At the r2SCAN level, LiMgPtIn [F-43m, no. 216] shows an energy of formation of -0.7 eV/atom.

At the PBE level, Th6Pd5Au3 [R3, no. 146] shows a net moment of 0.0 μB/atom.

At the PBEsol level, GeSiO4 [I41md] (-1% biaxial strain in the (001) plane) shows an energy relative to the unstrained cell of 2.560 meV/atom and a mean in-plane stress, positive in tension of -4.590 GPa.

In experiments on KF (Fm-3m), the formation enthalpy is -568.7 kJ/mol, or -2.947 eV/atom (298 K, thermochemical table). According to r2SCAN, carobbiite (KF) has an energy of formation of -2.9 eV/atom.

In experiments on MoB2 (phase not stated), the Young's modulus is 569 GPa. At the r2SCAN level, α-MoB2 [P6/mmm] shows a density of states within about 0.2 eV of the Fermi level of 0.477 states/eV per atom, a mean Fermi velocity of 6.636 10⁵ m/s, a shear modulus (Hill average) of 174.6 GPa, a Young's modulus (Hill average) of 441.7 GPa, an elastic constant C11 of 625.2 GPa and an elastic constant C12 of 135.3 GPa.

According to r²SCANh, La2BiH3 [I4/mcm, no. 140] has a net moment of 0.0 μB/atom.

At the LDA level, AlB2N2P [P3m1] (-1.5% biaxial strain in the (0001) plane) shows a volume of 9 Å³/atom.

At the PET-OMat-S (machine-learned potential) level, In3BN4 [R-3m, no. 166] (remark: without LO-TO splitting) shows a top optical phonon of 610 cm-1.

At the r2SCAN level, Na3BaHg2 [P6/mmm, no. 191] shows a width of the hyperbolic range of photon energy of 0.00 eV, a chroma C* of 3, a lightness L* of 86, a redness a* of 0.00, a yellowness b* of -3 and a least plasma energy over polarisations of 3.81 eV.

According to PBEsol+DMFT at 600 K with a fixed double counting, Ti4NH3 [R-3m] has a magnetic ions' share of the states at the poorer edge of the gap by DMFT, taken as 0 if there is no gap or a wide band sets it of 0.0 %.

At the r2SCAN level, Cs2BiCl5 [C2/m] shows an energy of formation of -1.8 eV/atom.

At the r2SCAN level, Zr6Ag5 [I4/mmm, no. 139] shows a density of 7.98 g/cm³, an energy above competing phases of 35 meV/atom, a cohesive energy of 4.49 eV/atom and a states at Fermi level of 0.49 per eV per atom.

According to PBEsol, NbV2N [C2221] has an energy of formation of -0.8 eV/atom.

According to r²SCAN+D4, IrTeI [Pmmn, no. 59] has a net moment of 0.0 μB/atom.

According to HSE06, ZnSiO3 ilmenite has a theoretical smallest direct gap of 6.098 eV.

At the r2SCAN level, KBiF6 [P42/mcm, no. 132] (remark: without LO-TO splitting) shows a top optical phonon of 587 cm-1.

According to PBE+D3, brucite MgH2O2 (+2% biaxial strain in the (0001) plane) has a theoretical band gap of 4.4 eV.

According to PBE, Sc2BSi2 [I4/mmm, no. 139] has a density of states within about 0.2 eV of the Fermi level of 0.519 states/eV per atom.

According to r2SCAN, Sc3ZnO [Pm-3m, no. 221] has a surface energy of the lowest termination of the easiest face of 1.31 J/m² and a work function of the lowest termination of the easiest face of 3.07 eV.

According to r2SCAN, PbPO3F [P31, no. 144] has an energy of formation of -2.3 eV/atom.

According to r2SCAN, CaLa3Co3C3 [Amm2, no. 38] has a theoretical band gap of 0.0 eV.

According to r²SCAN+rVV10, BaSbO2Br [P4/nmm, no. 129] has a theoretical least direct gap of 1.64 eV.

According to r2SCAN, ZnIrF7 [P-1, no. 2] (remark: the magnetic order is undecided) has a net moment of 0.0 μB/atom.

At the MACE-MPA-0+D3(BJ) (machine-learned potential) level, a sheet of ZrTe5 [Cmcm] (2 layers) shows a cleavage energy of 0.4 J/m2.

Experimentally, Mg3Sb2 (P-3m1) has a thermal conductivity of 1.4 W/(m K) (300 K, lattice part, undoped p-type, approximate) and a thermal conductivity of 1.4 W/(m K) (300 K, lattice part, p-type, approximate). Experimentally, Mg3Sb2 (P-3m1) at ambient pressure has a thermal conductivity of 1.55 W/(m K) (single crystal, in the basal plane, steady state below 300 K). According to PBEsol, alpha-Mg3Sb2 (at 2 GPa) has a lowest optical phonon at the zone centre (negative if imaginary) of 79.76 cm⁻¹, a mean lattice thermal conductivity at 300 K of 2.357 W/(m K), a lattice thermal conductivity across the c axis at 300 K of 2.214 W/(m K), a lattice thermal conductivity along the c axis at 300 K of 2.645 W/(m K) and a mean lattice thermal conductivity at 300 K with a single isotope of each element of 2.369 W/(m K).

According to PBE, FeZn [P4/mmm, no. 123] has a density of 7.94 g/cm³, an energy above competing phases of 21 meV/atom, a cohesive energy of 3.01 eV/atom and a states at Fermi level of 0.40 per eV per atom.

At the PBEsol level, ordered Ge0.25Si0.75 [P-4m2, no. 115] (+3.6% biaxial strain in the (110) plane) shows a bulk modulus of 72 GPa.

According to r2SCAN, FePd4P [Cmcm, no. 63] (remark: the magnetic order is undecided) has a net moment of 0.6 μB/atom.

At the r2SCAN level, HfAl6 [Cmmm] shows a phonon-limited resistivity at 300 K of 10 μΩ cm.

Experiment gives unstrained In (I4/mmm) a plasma energy of 10.9 eV (unrestricted Drude plus two-Lorentz fit). According to r2SCAN, face-centered tetragonal In (+1.2% uniaxial strain along [100]) has a density of states within about 0.2 eV of the Fermi level of 0.428 states/eV per atom, a mean Fermi velocity of 15.68 10⁵ m/s, a Drude plasma energy (mean over directions) of 10.96 eV and a resistivity times mean free path, ρλ (mean over directions) of 6.932 10⁻¹⁶ Ω m².

According to PBEsol, Ru2Ir [P-3m1, no. 164] has a density of states within about 0.2 eV of the Fermi level of 0.893 states/eV per atom, a mean Fermi velocity of 5.968 10⁵ m/s, a shear modulus (Hill average) of 236.5 GPa, a Young's modulus (Hill average) of 582.2 GPa, an elastic constant C11 of 715.2 GPa and an elastic constant C12 of 204.8 GPa.

According to PBE, Lu3Pu2B4 [P-3m1] has an energy of formation of -0.4 eV/atom.